DFT results

When LiMnH$_3$ in R3c is calculated with HSE06, the computed minimum direct band gap is 3.45 eV.

We ran r²SCAN+U on Cs$_2$K$_2$V$_3$F$_{10}$ in C2/m and found that its ρ$_{calc}$ is 3.89 g/cm³ and its formation energy with respect to competing phases is 42 meV/atom.

When GdNiSb$_2$ in P4/nmm is calculated with r2SCAN, the magnetization M is 0.00 μB/atom.

When palladium sulfate in Im$\bar{3}$m is calculated with r2SCAN, the magnetization M is 0.00 μB/atom.

We ran PBE+U on CuCrNbO$_4$ in C222$_1$ and found that its formation energy is -2.15 eV/atom.

We ran WC on TiTaCu2 in P4/mmm (on the lattice of TiTaRu2) and found that its average DOS within approximately ±0.2 eV of the Fermi level is 1.058 states/eV per atom, its mean Fermi velocity ⟨v$_F$⟩ is 1.994 10⁵ m/s, its spin polarization near E$_F$ is -3.37 % and its maximum local spin moment is 0.250 μ_B.

We ran HSE06 on Rb$_2$CaMg(BO$_3$)$_2$ in P$\bar{3}$m1 and found that its cell volume per atom is 12.8 Å3/atom.

We ran r2SCAN on NaLu5S8 in P2/m and found that its ρ$_{calc}$ is 5.89 g/cm³ and its cohesive energy of the solid is 5.54 eV/atom.

When BaRhH$_3$ in Pm$\bar{3}$m is calculated with PBEsol, the cell volume per atom is 11.5 Å3/atom.

We ran r²SCAN+rVV10 on TlInO$_2$ in R$\bar{3}$m and found that its magnetization M is 0.00 μB/atom.

When body-centered cubic sodium is calculated with PBEsol, the average DOS within approximately ±0.2 eV of the Fermi level is 0.463 states/eV per atom, the mean Fermi velocity ⟨v$_F$⟩ is 10.54 10⁵ m/s, the G$_{VRH}$ is 2.73 GPa, the modulus of elasticity (Hill average) is 7.33 GPa, the single-crystal elastic constant C11 is 8.65 GPa and the single-crystal elastic constant C12 is 7.31 GPa. Experimentally, it has a shear modulus of 1.7 GPa (295 K, acoustic), a Young's modulus of 6.8 GPa (bcc), a C11 of 7.69 GPa (bcc, single crystal, 299 K) and a C12 of 6.3 GPa (cubic, single crystal, 298 K, adiabatic).

When the Ca impurity in Al$_{10}$Ga$_{26}$N$_{36}$ is calculated with VASP (PBE), the trap level above the valence band edge is 0.5117 eV, the h⁺ capture barrier is 0.0764 eV, the temperature position of the DLTS peak is 231 K and the coefficient of radiative electron capture is 0.862 10⁻¹³ cm³/s.

When CuMn$_7$O$_{12}$ in Imm2 is calculated with r2SCAN, the cell volume per atom is 9.6 Å3/atom.

We ran PBE on zinc blende gallium phosphide and found that its computed energy gap is 1.58 eV. Measurements on it find a band gap of 2.35 eV (zincblende, 0 K).

We ran PBEsol on hcp rhenium in P6$_3$/mmc (+1.5% biaxial strain in the (10-10) plane) and found that its average DOS within approximately ±0.2 eV of the Fermi level is 0.796 states/eV per atom, its isotropically averaged Drude plasma energy is 7.624 eV, its (ρλ)_avg over directions is 5.964 10⁻¹⁶ Ω m², its strain energy is 13.73 meV/atom and its mean biaxial stress (tension positive) is 10.17 GPa.

When NaLiCoN in Amm2 is calculated with r2SCAN, the site magnetic moment (max.) is 1.39 μ_B, the saturation magnetic polarisation J$_s$ is 0.00 T and the ferromagnetic stabilization energy relative to the lowest competing magnetic order is -345 meV per magnetic atom.

We ran r²SCAN+D4 on orthorhombic silicon disulfide (+1.6% biaxial strain in the (001) plane) and found that its hole effective mass m$_h$* harmonically averaged over directions is 1.711 m0, its strain energy is 0.854 meV/atom and its mean biaxial stress (tension positive) is 0.320 GPa.

We ran r2SCAN on lithium antimonate in Pnna and found that its bulk modulus B$_0$ is 116 GPa.

When ZrAsS in P4/nmm is calculated with PBE, the formation energy is -1.12 eV/atom.

We ran r2SCAN on Sr$_2$Rh$_3$As in R$\bar{3}$m and found that its formation energy is -0.59 eV/atom.

When Rb$_2$CuRhBr$_6$ in I4/m is calculated with r²SCAN+rVV10, the ρ$_{calc}$ is 5.00 g/cm³ and the cohesive energy of the solid is 3.14 eV/atom.

When TiFe$_2$Co$_5$ in P4/mmm is calculated with r2SCAN, the site magnetic moment (max.) is 3.06 μ_B, the saturation magnetic polarisation J$_s$ is 1.74 T, the magnitude of the spin polarisation of the Fermi-level density of states is 59 % and the ferromagnetic stabilization energy relative to the lowest competing magnetic order is 162 meV per magnetic atom.

We ran PET-OMAD-S (machine-learned potential) on HgZnTe$_2$ in P3m1 and found that its single-crystal elastic constant C44 is 14.04 GPa, its ν$_H$ is 0.338, its longitudinal sound velocity v$_l$ (polycrystalline) is 3.044 km/s, its shear sound speed (polycrystalline) is 1.507 km/s and its Debye temperature (elastic) is 159.9 K.

When Sr3Tc2O7 in I4/mmm is calculated with r²SCAN+rVV10, the magnetization M is 0.00 μB/atom.

When Cu$_7$Al$_7$Cr$_6$Se$_{20}$ in C2 is calculated with r²SCAN+rVV10, the ρ$_{calc}$ is 4.75 g/cm³, the formation energy with respect to competing phases is 146 meV/atom, the cohesive energy of the solid is 3.92 eV/atom and the DOS(E$_F$) is 0.25 per eV per atom.

When MgGeTe$_2$ in R$\bar{3}$m is calculated with HSE06, the computed energy gap is 0.63 eV.

We ran r2SCAN on Ba2CdWO6 (barium cadmium tungsten oxide) in C2/m, #12 and found that its effective mass of electrons is 2.01 m0.

When BiNpO in P4/nmm is calculated with r2SCAN, the site magnetic moment (max.) is 3.32 μ_B, the saturation magnetic polarisation J$_s$ is 0.00 T, the magnitude of the spin polarisation of the Fermi-level density of states is 0.0 % and the ferromagnetic stabilization energy relative to the lowest competing magnetic order is -7 meV per magnetic atom.

We ran optB86b-vdW on YSBr in Pmmn and found that its magnetization M is 0.00 μB/atom.

We ran r2SCAN on CsZn4SbAs2 in R-3m, #166 and found that its formation energy is -0.32 eV/atom.

We ran PBEsol on Sr$_3$Cu$_2$H$_9$ in P$\bar{3}$m1 and found that its formation energy is -0.40 eV/atom.

When alpha-alane (AlH$_3$) (at 15 GPa) is calculated with LDA (VWN), the effective mass of electrons is 0.33 m0.